First-principles data

Task: estimate the SOGGA result for Zn$_{2}$Cd$_{4}$S$_{3}$Te$_{3}$ [#156] (remark: without LO-TO splitting).
Answer: highest optical phonon frequency at Γ 318 1/cm

Task: estimate the r2SCAN+rVV10 result for Ag$_{2}$SrTeSe [#156] (remark: without LO-TO splitting).
Answer: highest optical phonon frequency at Γ 153 1/cm

Q: What does DFT-r2SCAN give for Mg3CdO4 [Pmn21] (remark: without LO-TO splitting)?
A: The highest optical phonon frequency at Γ is 588 1/cm.

Q: What does DFT-r2SCAN give for V2Fe [C2/c] (on the lattice of Mn2Fe) (remark: without LO-TO splitting)?
A: The highest optical phonon frequency at Γ is 429 1/cm.

Task: estimate the DFT-r2SCAN result for Ag$_{2}$La$_{2}$O$_{5}$ [#12] (under an applied pressure of 2 GPa) (remark: without LO-TO splitting).
Answer: highest optical phonon frequency at Γ 560 1/cm

Task: estimate the r2SCAN+rVV10 result for plumbous sulfate (PbSO$_{4}$) [#62] (remark: has imaginary modes; without LO-TO splitting).
Answer: highest optical phonon frequency at Γ 1251 1/cm
In the lab, it shows a highest zone-centre phonon of 1157 cm⁻¹ (Raman).

Task: estimate the DFT-r2SCAN result for Ga3AlP2Sb2 [Cmm2] (remark: without LO-TO splitting).
Answer: highest optical phonon frequency at Γ 389 1/cm

Task: estimate the DFT (LDA) result for GaPd$_{2}$Fe [#123] (remark: without LO-TO splitting).
Answer: highest optical phonon frequency at Γ 240 1/cm